Crystal & Symmetry & Case & experiment & Functional & Remark & Theoretical band gap [eV] \\
\hline
C$_2$ZnN$_2$ & I$\bar{4}$2d & - & - & rVV10 & doubtful: it relaxed to a cell whose proportions differ from the given one's by over 8% & 5.27 \\
Li2ScNpTe4 & P2/m & - & - & HSE06 hybrid DFT & - & 0.88 \\
PtCd$_8$Zn$_7$Si$_{16}$P$_{32}$ & I$\bar{4}$ & - & - & HSE06 hybrid DFT & - & 1.05 \\
MgFeCr$_4$O$_8$ & F$\bar{4}$3m & - & - & HSE06 hybrid DFT & - & 2.85 \\
Nb$_2$Re$_2$S$_7$Te & Pm & - & - & HSEsol & - & 1.01 \\
Mg3HfZr2N6 & C2/m & - & - & HSE06 hybrid DFT & - & 2.10 \\
Cs$_2$PuBr$_4$Cl$_2$ & C2/m & - & - & HSE06 hybrid DFT & - & 2.30 \\
FeCo$_6$Ge$_3$ & P2$_1$/m & - & - & r2SCAN meta-GGA & - & 0.00 \\
GdAg$_{24}$InAl$_6$F$_{48}$ & P1 & - & - & HSE06 hybrid DFT & - & 2.82 \\
Mo$_2$MnCr$_2$Fe & C2/m & - & - & DFT (PBEsol) & - & 0.00 \\
KLi3GeO4 & P-1 & - & - & HSE06 hybrid DFT & - & 5.99 \\
PbCd3S2Te2 & P3m1 & on the lattice of HgCd3S2Te2 & - & HSE12s & - & 1.21 \\
InGa$_3$PAs$_3$ & P3m1 & - & - & r2SCAN meta-GGA & - & 0.44 \\
Pb2SnS2Te & P-3m1 & +1.2% uniaxial strain along [0001] & - & TASK & - & 0.95 \\
CuBS$_2$ & I$\bar{4}$2d & - & optical gap = 3.61 eV (at an unstated temperature, by diffuse reflectance, on a powder) & r2SCAN+D3(BJ) & - & 1.95 \\
NpGa$_3$ & P4/mmm & under uniaxial strain of +2.25% in the [110] direction & - & DFT (PBEsol) & not the ground state & 0.00 \\